* orthorhombic B₅NAs₄ (No. 44): TM conduction-band effective mass 0.35 m₀
* LaAu2GaAl (P4/nmm): DFT-r2SCAN ρλ figure of merit along the worst transport axis 24.8 ×10⁻¹⁶ Ω m²
* rhombohedral RbNa(BF₄)₂ (No. 166): DFT-r2SCAN formation energy per atom -3.22 eV per atom
* CuCoSiS4 (Imma): DFT-r2SCAN 11 component of the elastic stiffness tensor in Voigt notation 214 GPa, 12 component of the elastic stiffness tensor in Voigt notation 51.0 GPa, 13 component of the elastic stiffness tensor in Voigt notation 83.2 GPa, 22 component of the elastic stiffness tensor in Voigt notation 218 GPa, 23 component of the elastic stiffness tensor in Voigt notation 78.3 GPa, 33 component of the elastic stiffness tensor in Voigt notation 190 GPa
* orthorhombic CdPb₂Sn₂Te₅ (No. 44): DFT-r2SCAN lowest optical-branch frequency at the BZ center (negative for an imaginary mode) -42.52 1/cm
* Pt₃Zn contact to InP(100): DFT-r2SCAN interfacial energy per unit area (γ_int) -0.06 J m-2
* SnVO(PO4) (P-1), (001) surface, ending in half a plane of SnO over SnO, from the bulk band edges: r²SCAN+U surface ionization potential (IP) 4.60 eV
* Mg2NF (I41/amd), interstitial N: DFT-HSE06 (+1/+2) level relative to the valence band maximum 0.17 eV, (+1/+2) level's depth below the conduction band minimum 3.43 eV, (0/+1) level relative to the valence band maximum 1.92 eV, (0/+1) level's depth below the conduction band minimum 1.68 eV, (−1/0) level relative to the valence band maximum 2.64 eV, (−1/0) level's depth below the conduction band minimum 0.96 eV
* wurtzite GaP, (112̄0) in-plane biaxial strain of +1.5%: GFN1-xTB (tight binding) volume 23.0 Å³ per atom; vs experimental value: unstrained GaP (F-43m): volume = 20.24 Å³/atom (diffraction)
* tetragonal BaNd₂Mn₂O₇ (No. 139): DFT-r2SCAN B0 164 GPa
* ZnTe–AlAs₁₋ₓSbₓ (x = 0.6875) heterointerface on InAs(110): HSE06 + SOC band offset VBM(ZnTe) − VBM(AlAs₀.₃₁₂₅Sb₀.₆₈₇₅) -0.311 eV, calculated Eg(ZnTe) 1.99 eV, calculated Eg(AlAs₀.₃₁₂₅Sb₀.₆₈₇₅) 1.48 eV
* Li4Cr2(HPO4)3(PO4) (P1): r²SCAN+U E above hull 43 meV/atom, density 2.92 g/cm³
* Zn2InPN4 (Pmn21): DFT-HSE06 volume 11.5 Å³ per atom
* monoclinic Cm₅Ru₂O₁₂ (No. 12): DFT-r2SCAN 2p orbital population per O atom (occupied states) 4.8, barycentre of the filled part of the O 2p band referenced to the valence band edge Ev -3.39 eV
* monoclinic Fe₃NbO₆ (No. 9): DFT-HSE06 calculated minimum direct band gap 0.97 eV
* 3R β-CuSCN, Hᵢ: r²SCAN with HSE06 band edges (−1/0) level relative to the valence band maximum 1.10 eV, (−1/0) level's depth below the conduction band minimum 2.32 eV